Calculated properties

helvine (Be3Mn4Si3O12S) (T/K = 300) was studied in r2SCAN+U, where its median phonon mean free path for heat conduction equals 180 nm, its median phonon group velocity (heat-carrying modes) equals 3.4 km/s and its median phonon lifetime (heat-carrying modes) equals 40 ps.
WNi2Rh6 (C2/m) was studied in DFT (r2SCAN), where its average Bader volume of W equals 12.9 Å^3, its average Bader volume of Ni equals 10.6 Å^3 and its average Bader volume of Rh equals 14.2 Å^3.
Within r2SCAN+rVV10, Nb4SiTe4 (Pbam) is found to have a formation energy per atom of -0.71 eV per atom.
Within DFT (r2SCAN), CrFePt6 (P4/mmm) (+0.8% (110) biaxial strain) is found to have a cell parameter a of 5.502 Å, a c lattice constant of 3.936 Å, a theoretical density of 17.82 g/cm3, an average nearest-neighbour interatomic distance of 2.743 Å, a minimum first-shell distance around Pt of 2.735 Å and a maximum distance from Pt to its first-shell neighbors of 2.791 Å.
V6Cr2Al (C2/m) was studied in DFT (r2SCAN), where its magnetic moment equals 0.00 μ_B/atom.
HfCu4Al8 (I4/mmm) was studied in DFT (r2SCAN), where its Cu quadrupolar coupling magnitude equals 10.6 MHz and its frequency of the uppermost Cu NQR line equals 5.39 MHz.
Within hybrid DFT (HSE06), PtBr2 (R-3m) is found to have a calculated electronic band gap of 2.66 eV.
Within r2SCAN shifted to the HSE06 gap, AgSbOS (Pbcm) is found to have a calculated absorption onset energy minus bandgap of 0.15 eV, a threshold energy for direct absorption of 10 per micrometer of 2.60 eV, a direct contribution to the absorption coefficient at 589 nm of 0.00 per μm and a photovoltaic efficiency limit of a 0.5 μm film from direct optical transitions of 14.2 %.
Within PET-OMat-S (machine-learned potential), Mg2Be3SSe4 (R3m) is found to have a min. optical phonon freq. at Γ (imag. as negative) of 29.75 cm⁻¹.
Within DFT (r2SCAN), Gd2OsIrP2O2 (P-4m2) is found to have an unscreened Drude plasma frequency ħω_p of 2.97 eV, a minimum Drude plasma frequency over polarization directions of 0.55 eV, a lowest plasmon energy of 0.91 eV, an optical transparency window width ΔE above the plasmon of 0.16 eV, a solar absorptance at zero transmittance of 62 % and a daylight transmission at 10 nm thickness of 29 %.
Ca2(O2)Br3 (C2/m) was studied in r2SCAN+rVV10 shifted to the HSE06 gap, where its threshold energy for direct absorption of 1 per micrometer equals 3.25 eV, its calculated absorption onset energy minus bandgap equals 0.09 eV, its threshold energy for direct absorption of 10 per micrometer equals 7.12 eV, its direct contribution to the absorption coefficient at 589 nm equals 0.00 per μm and its photovoltaic efficiency limit of a 0.5 μm film from direct optical transitions equals 2.4 %.
PdSbAs2 (C2/m) was studied in DFT (r2SCAN), where its unscreened Drude plasma frequency ħω_p equals 6.21 eV, its minimum Drude plasma frequency over polarization directions equals 5.47 eV, its lowest plasmon energy equals 17.56 eV, its −ε′/ε″ (633 nm) equals 0.34, its solar absorptance at zero transmittance equals 35 % and its daylight transmission at 10 nm thickness equals 21 %.
Within DFT (r2SCAN), GaBF4 (Pnma) is found to have a theoretical density of 3.12 g/cm3, a formation energy with respect to competing phases of 14 meV/atom and a cohesive energy of 4.68 eV per atom.
Within DFT-PBEsol, NbAs2 (C2/m) (+1% (001) biaxial strain) is found to have a min. optical phonon freq. at Γ (imag. as negative) of 130.7 cm⁻¹.
The 119Sn nuclear gamma resonance (NGR) spectrum of CaSnN2 (Pna21) was studied in DFT (r2SCAN), where its Sn isomer shift δ (vs. CaSnO3 or SnO2) equals 0.89 mm/s, its Mössbauer quadrupole splitting of tin equals 0.19 mm/s, its V_zz(Sn) equals -2.13 ×10²¹ V/m² and its EFG asymmetry parameter η at the Sn site equals 0.80.
spinel MgCr2O4 was studied in hybrid DFT (HSE06), where its calculated smallest direct gap equals 4.76 eV. In the lab, MgCr2O4 (Fd-3m) shows a band gap of 3.47 eV (nanostructure, UV-vis absorbance).
Within r2SCAN+rVV10, Cs4P3 (Cmcm) is found to have an electron band mass of 5.90 m0.
Ca8Au2N3 (C2/m) was studied in DFT (r2SCAN), where its real part of the relative permittivity at 633 nm equals 3.1 and its ε″(633 nm) equals 2.7.
Within DFT (r2SCAN), Pd5SiSb (P4/mmm) is found to have an atomic volume of 15.8 A^3/atom.
Within DFT (r2SCAN), Sr5In5Sn (P-6m2) is found to have a lightness (L*) of 81, a CIELAB a* of -3, a colour coordinate b* of 4 and a CIELAB chroma C* of 5.
Within hybrid DFT (HSE06), interstitial H in Ca3N2 (R-3c) (remark: further charges may be stable) is found to have a transition level (-1/+1) above E_v of 1.67 eV and a transition level (-1/+1) below E_c of 0.05 eV.
HoLuTcH6 (F-43m) was studied in DFT (r2SCAN) (remark: 4f moments left out; the magnetic order is undecided), where its magnetic moment equals 0.07 μ_B/atom.
ZrTiTe3 (P21/m) was studied in r2SCAN+rVV10, where its formation energy per atom equals -0.97 eV per atom.
a cobalt(10-10) contact to single-layer molybdenum diselenide was studied in r2SCAN+rVV10, where its change in E_vac after adding the 2D layer equals -0.700 eV.
BeAlSiO4(OH) (P21/c) (at 300 K) was studied in DFT (r2SCAN), where its frequency ω at which the normalized cumulative κ_L of 100 nm grains reaches 50% equals 136 cm⁻¹.
Within DFT (r2SCAN), NbCoP2 (Pnma) is found to have a Co quadrupolar coupling magnitude of 14.4 MHz and a frequency of the uppermost Co NQR line of 3.08 MHz.
Within DFT-PBEsol, Zr2AuB2 (Cmmm) is found to have an atomic volume of 13.9 A^3/atom.
Within hybrid DFT (HSE06), Ag6AsPS8 (Pm) (uniaxially strained by -2.4% along [100], zero transverse strain) is found to have a min. optical phonon freq. at Γ (imag. as negative) of 25.97 cm⁻¹.
CaGa2As2 (R-3m) was studied in DFT (r2SCAN), where its formation energy per atom equals -0.78 eV per atom.
Within DFT (r2SCAN), KY(CO3)2 (C2/c) is found to have a stiffness matrix element C11 of 97.6 GPa, a stiffness matrix element C12 of 91.8 GPa, a stiffness matrix element C13 of 31.7 GPa, a stiffness matrix element C22 of 141 GPa, a stiffness matrix element C23 of 14.1 GPa and a stiffness matrix element C33 of 81.8 GPa.
Mo3S4 (R-3) was studied in DFT (r2SCAN), where its rigidity modulus equals 29.2 GPa, its Young's modulus E equals 77.0 GPa, its lateral contraction ratio ν equals 0.32, its theoretical density equals 5.11 g/cm3, its bulk modulus equals 70.6 GPa and its A^U equals 0.85. Experimentally, Mo3S4 (R-3) has a density of 5.2 g/cm³ (X-ray density from lattice parameters).
Within r2SCAN+rVV10, γ′-GaSe (R-3m) (at 300 K) is found to have a frequency ω at which the normalized cumulative κ_L of 100 nm grains reaches 50% of 64 cm⁻¹ and a frequency ω at which the normalized cumulative κ_L of 100 nm grains reaches 90% of 113 cm⁻¹.